First-principles data

[G₀W₀@r2SCAN] ZnPo in F-43m: electrons' onset of fast impact ionisation by G0W0 = 6.36 eV, computed band gap by G0W0, as the ionisation rates use it = 0.49 eV, holes' onset of fast impact ionisation by G0W0 = 4.1 eV, lifetime of electrons 15 eV above the conduction bottom by G0W0 = 0.63 fs
[G₀W₀@r2SCAN] wurtzite InP: electrons' onset of fast impact ionisation by G0W0 = 5.74 eV, computed band gap by G0W0, as the ionisation rates use it = 1.48 eV, holes' onset of fast impact ionisation by G0W0 = 4.6 eV, lifetime of electrons 15 eV above the conduction bottom by G0W0 = 0.48 fs [experimental value: InP (P63mc): band gap 1.42 eV (nanostructure, 300 K, photoluminescence)]
[G₀W₀@r2SCAN] monoclinic MgBe₂Se₃ in Cc: electrons' onset of fast impact ionisation by G0W0 = 8.77 eV, computed band gap by G0W0, as the ionisation rates use it = 4.38 eV, holes' onset of fast impact ionisation by G0W0 = 12.1 eV, lifetime of electrons 15 eV above the conduction bottom by G0W0 = 0.69 fs